First-principles data

## FeB-type HfSi [Pnma]
r2SCAN meta-GGA results
cell volume per atom: 16.9 Å³ per atom
experiment: volume 16.97 Å³/atom (diffraction)

## TiNdNaO₄ [P4/nmm]
r2SCAN meta-GGA results
cell volume per atom: 12.9 Å³ per atom

## PaInBa₂O₆ [Fm3̄m]
r2SCAN meta-GGA results
cell volume per atom: 16.1 Å³ per atom

## Sc3IrGe3 [Pnma]
r2SCAN meta-GGA results
cell volume per atom: 18.0 Å³ per atom

## ZnCa₂Ba [Cmcm]
r2SCAN meta-GGA results
cell volume per atom: 39.7 Å³ per atom

## MnLiF₅ [Pmmn]
r2SCAN+U results
cell volume per atom: 12.2 Å³ per atom

## Na2GeO3 [Cmc21]
r2SCAN meta-GGA results
cell volume per atom: 13.7 Å³ per atom
experiment: volume 13.83 Å³/atom (diffraction)

## BaSn2Te3 [P-3m1]
rVV10+SOC results
cell volume per atom: 37.3 Å³ per atom

## Ga₇NSb₆ [R3m]
r2SCAN meta-GGA results
cell volume per atom: 26.4 Å³ per atom

## Cu2HgGeS2Te2 [C2], -1% biaxial strain in the (010) plane
r2SCAN meta-GGA results
cell volume per atom: 23.8 Å³ per atom

## Al₅ZnSi [R3m]
r2SCAN meta-GGA results
cell volume per atom: 15.4 Å³ per atom

## Sn₄RuCo [I422]
r2SCAN meta-GGA results
cell volume per atom: 19.1 Å³ per atom

## PtHg2 [P4/mmm]
r2SCAN+D3 results
cell volume per atom: 22.0 Å³ per atom
experiment: volume 21.33 Å³/atom (diffraction)

## CaU₂Si₂O₁₀(OH)₂·5H₂O [P2₁]
r2SCAN meta-GGA results
cell volume per atom: 10.8 Å³ per atom

## Mg₇Ag₁₆CaGe₈O₃₂ [I4̄]
r2SCAN meta-GGA results
cell volume per atom: 13.9 Å³ per atom

## TiBi2H [R3m]
r2SCAN meta-GGA results
cell volume per atom: 21.2 Å³ per atom

## TaHfGe₂As₂ [P4mm]
GGA-PBEsol results
cell volume per atom: 17.3 Å³ per atom

## FeK₂O₃ [C2/c]
r2SCAN+U results
cell volume per atom: 15.3 Å³ per atom

## CsCl-type CuPd
EAM (force field) results
cell volume per atom: 13.7 Å³ per atom
experiment: volume 13.34 Å³/atom (diffraction)

## AlGa₄ScN₆ [P3m1]
r2SCAN meta-GGA results
cell volume per atom: 11.7 Å³ per atom

## CuNi₆Fe [Fm3̄m]
r2SCAN meta-GGA results
cell volume per atom: 10.8 Å³ per atom

## TeOCl₄ [I4/m]
vdW-DF3-opt1 results
cell volume per atom: 23.1 Å³ per atom

## antifluorite Na2S [Fm-3m]
r2SCAN meta-GGA results
cell volume per atom: 23.0 Å³ per atom
experiment: volume 23.39 Å³/atom (diffraction)

## Au2InSn [I-4m2]
GGA-PBEsol results
cell volume per atom: 20.4 Å³ per atom